compound & space group & system & theory & remark & result & experimental value \\
\hline
CaGaSn & P3m1 & - & DFT (r2SCAN) & - & Re(ε) at 633 nm 2.4; imaginary part of the relative permittivity at 633 nm 17 & - \\
CuSiP$_2$ & I$\bar{4}$2d & - & DFT-PBEsol & - & lowest zone-center optical phonon frequency (negative if imaginary) 97.37 cm-1 & - \\
Ca$_2$Ir$_2$Zn$_3$ & C2/m & - & DFT (r2SCAN) & - & elastic stiffness C44 53.2 GPa; elastic stiffness C55 29.1 GPa; elastic stiffness C66 26.3 GPa; elastic stiffness C15 -2.7 GPa; elastic stiffness C25 12.6 GPa; elastic stiffness C35 30.2 GPa & - \\
Ba$_3$(CO$_3$)Cl$_4$ & Pnma & - & DFT (r2SCAN) & - & elastic stiffness C11 65.7 GPa; elastic stiffness C12 25.7 GPa; elastic stiffness C13 25.9 GPa; elastic stiffness C22 65.3 GPa; elastic stiffness C23 24.4 GPa; elastic stiffness C33 40.3 GPa & - \\
CdZnSn2As4 & I-4 & - & PET-MAD-S 1.6 (machine-learned potential) & - & volume per atom 26.8 Å³/atom & - \\
YSc$_3$(BO$_3$)$_4$ & P$\bar{1}$ & at 300 K & DFT (r2SCAN) & - & cubic anharmonic force as a percentage of the harmonic force at classical thermal displacements 13; four-phonon share of heat-carrying phonon scattering in per cent 5; percentage of lattice thermal conductivity from wave-like tunnelling 7 & - \\
RbGaBr$_3$ & P2$_1$/c & - & r²SCAN+rVV10 & - & volume per atom 34.8 Å³/atom & - \\
HfZrMoS6 & P312 & - & DFT (LDA) & - & calculated E$_{gap}$ 0.00 eV & - \\
Zn$_3$Sn$_3$Se$_5$Te & C2/m & - & PET-MAD-S 1.6 (machine-learned potential) & - & formation energy -0.36 eV/atom & - \\
SrMg$_2$Pt & R3m & - & DFT-PBEsol & - & lowest zone-center optical phonon frequency (negative if imaginary) 75.96 cm-1; e-ph resistivity at 300 K (I ∥ ab) 16.67 μΩ cm; c-axis electron-phonon resistivity at 300 K 31.32 μΩ cm; electron-phonon coupling constant λ 0.408; average distance an electron travels between collisions at 300 K 7.677 nm & - \\
LiAgMgBr$_4$ & Imma & - & r²SCAN+rVV10 shifted to the HSE06 gap & - & long-wavelength index of refraction 1.87; optical dielectric constant 3.50; refractive index n (λ = 589 nm) 1.91; optical birefringence (λ → ∞) 0.023; birefringence at 589 nm 0.024; ν$_d$ 30 & - \\
Ga$_4$PAs$_2$Sb & I$\bar{4}$ & -2% uniaxial strain along [110] & SevenNet-0 (machine-learned potential) & - & lowest zone-center optical phonon frequency (negative if imaginary) 73.20 cm-1 & - \\
SrMg$_2$BiSb & P3m1 & - & r²SCAN and r²SCAN+rVV10 & signs depend on the cell's orientation & lattice-mediated part of the Pockels coefficient r$_{33}$ 0.07 pm/V; lattice-mediated part of the Pockels coefficient r$_{13}$ -0.37 pm/V; lattice-mediated part of the Pockels coefficient r$_{22}$ -0.03 pm/V; lattice-mediated part of the Pockels coefficient r$_{51}$ -0.05 pm/V & - \\
ZnAc2O4 & I4/mmm & -1% biaxial strain in the (001) plane & MACE-MPA-0+D3(BJ) (machine-learned potential) & - & volume per atom 14.2 Å³/atom & - \\
IrPtSn$_2$ & Pmma & - & DFT (r2SCAN) & - & avg. Bader vol. (Pt) 22.2 Å3; avg. Bader vol. (Ir) 21.7 Å3; avg. Bader vol. (Sn) 17.8 Å3 & - \\
Ge$_3$TeSe$_2$ & P3m1 & substitutional F impurity at the Te site ($\mathrm{F_{Te}}$), in the growth that favours it most & r²SCAN+rVV10 with HSE06 band edges & - & E$_{form}$ at the VBM (q = +1) 1.14 eV; E$_{form}$ at the VBM (q = 0) 1.80 eV; E$_{form}$ at the VBM (q = -1) 1.90 eV & - \\
Y$_2$MnCrO$_6$ & P2$_1$/c & - & r²SCAN+U & - & electron m* (∥ c) 5.8 mₑ; electron m* (∥ b) 6.0 mₑ; m$_e$* along a 26 mₑ & - \\
Co$_7$Pt & Fm$\bar{3}$m & - & DFT (r2SCAN) & - & mean Bader charge on cobalt atoms 0.14 e; mean Bader charge on platinum atoms -0.98 e & - \\
Mn$_3$Co$_4$Al & Im$\bar{3}$m & elements: metals & DFT (r2SCAN) & - & lowest formation energy of an A$_B$ + B$_A$ antisite defect pair 0.00 eV & - \\
beta1-NiZn & - & - & DFT (r2SCAN) & - & energy of the highest-frequency phonon mode 34 meV & - \\
MnFe$_2$Ni$_2$ & P4/mmm & - & hybrid DFT (HSE06) & - & density of states N(E) averaged over approximately E$_F$ ± 0.2 eV 0.397 states/eV per atom; spin polarisation near the Fermi level -46.76 %; maximum site-projected spin moment 3.926 μB & - \\
Ba$_2$OTe & P4/nmm & - & HSEsol & - & formation energy -2.16 eV/atom & - \\
W$_3$MoSe$_8$ & P$\bar{6}$m2 & +2.4% biaxial strain in the (0001) plane, other dimensions held & rVV10 & - & ΔE vs. the undeformed cell 15.38 meV/atom; average in-plane stress (σ$_{xx}$ + σ$_{yy}$)/2 (tensile > 0) 4.572 GPa & - \\
PdSbS & Pca21 & - & DFT (r2SCAN) & - & interband ε$_2$ averaged over 800–2500 nm 21 & - \\
C2H8AgClN2O4 & P21/c & - & r²SCAN+rVV10 shifted to the HSE06 gap & - & refractive index along the b axis at 589 nm 1.70; refractive index n$_c$ at 589 nm 1.70; refractive index at 589 nm normal to the bc plane 1.71 & - \\
Cs2CuSbCl6 & Fm-3m & - & r²SCAN+rVV10 & - & calculated min. direct gap (incl. SOC) 1.83 eV & - \\
LaMg2AuGe & I4mm & - & DFT (r2SCAN) & - & mean Bader charge on lanthanum atoms 1.55 e; mean Bader charge on magnesium atoms 1.49 e; mean Bader charge on gold atoms -2.48 e; mean Bader charge on germanium atoms -2.05 e & - \\
AuSBr & P2$_1$/c & - & r²SCAN+rVV10 & - & avg. Bader vol. (Au) 19.6 Å3; avg. Bader vol. (S) 22.2 Å3; avg. Bader vol. (Br) 32.3 Å3 & - \\
MgZnGeO$_4$ & Imma & - & DFT-PBEsol & - & volume per atom 10.3 Å³/atom & - \\
SrAu$_3$Ge & P4/nmm & - & DFT (r2SCAN) & - & mean Bader charge on strontium atoms 1.50 e; mean Bader charge on gold atoms -0.57 e; mean Bader charge on germanium atoms 0.21 e & - \\
rhombohedral perovskite lanthanum orthochromite & - & - & r²SCAN+U & - & slope of ω(P) for the highest-energy phonon 6.2 cm-1/GPa; Grüneisen parameter γ$_i$ of the highest-wavenumber mode 1.60; minimum mode Grüneisen parameter for frequencies at or above 50 cm-1 -0.15; bulk modulus B 191 GPa & LaCrO3 (Pnma): bulk modulus = 188 GPa (high-pressure neutron powder diffraction at room temperature) \\
diamond cubic Sn & - & at 600 K & DFT (r2SCAN) & - & cutoff frequency for 50% of the phonon heat transport 29 cm-1; cutoff frequency for 90% of the phonon heat transport 71 cm-1 & - \\